Calculated properties

[r2SCAN+rVV10] Ce(H2PO2)3·H2O (P-1, No. 2): energy above hull = 54 meV/atom, cohesive energy = 4.33 eV/atom, density = 2.74 g/cm³
[r2SCAN] scandium dodecaboride deposited on 4H-SiC(0001): interface energy = 1.43 J/m²
[PBE0] zircon-type hafnium(IV) silicate, complex formed by an Al-on-Si substitution and an Y-on-Hf substitution: binding energy (positive if they attract) (Al_Si(0) + Y_Hf(-1) → Al_Si–Y_Hf(-1)) = 0.13 eV, binding energy (positive if they attract) (Al_Si(-1) + Y_Hf(-1) → Al_Si–Y_Hf(-2)) = -0.46 eV
[r2SCAN] CaAgIn4 (Cmcm, No. 63): states at the Fermi level = 0.29 per eV per atom
[HSE06] BaCeO3 (Pnma): energy of formation = -3.2 eV/atom; vs observed: formation enthalpy -1690 kJ/mol, or -3.503 eV/atom (298.15 K, solution calorimetry in HCl + KI)
[r2SCAN] DyCoSi2 (Cmcm, No. 63): mean Bader basin volume (Dy) = 15.7 Å³, mean Bader basin volume (Co) = 14.7 Å³, mean Bader basin volume (Si) = 16.8 Å³
[r2SCAN] ScAuGe (P63mc, No. 186), Sc(2p) photoemission peak, reference: scandium, in space group 194: binding energy from the Fermi level = 399.50 eV, binding energy shift = 1.20 eV, initial state part of the shift = 1.31 eV, screening part of the shift = -0.11 eV
[r2SCAN] Ti2Mo2C3 (C2/m, No. 12): resistivity times mean free path along worst axis = 14.0 ×10⁻¹⁶ Ω m²
[r2SCAN+rVV10 with HSE06 band edges] orthorhombic barium titanate (100) on a tetragonal hafnium oxide (001) substrate: valence offset (film less substrate) = 0.81 eV, conduction offset (film less substrate) = -1.98 eV
[dielectric-dependent PBE0] a-Mg0.7Ta0.3O1.45/molybdenum disulfide monolayer stack (remark: a learned potential made the glass; this method failed its lab check): theoretical insulator gap = 6.243 eV
[r2SCAN+rVV10] GaTaCl6 (R-3, No. 148): electrons per atom (filled shells, Ga 4s) = 1.9, band centre from the valence band top (filled shells, Ga 4s) = -2.49 eV, electrons per atom (filled shells, Ga 4p) = 0.8, electrons per atom (filled shells, Ta 5d) = 3.3, electrons per atom (filled shells, Cl 3p) = 5.3, band centre from the valence band top (filled shells, Cl 3p) = -2.65 eV
[HSE06 with spin–orbit coupling] ZrCuSiAs (P4/nmm, No. 129): undoped Seebeck coefficient (a, 900 K) = -19 μV/K, undoped Seebeck coefficient (c, 300 K) = -1 μV/K, undoped Seebeck coefficient (c, 900 K) = -4 μV/K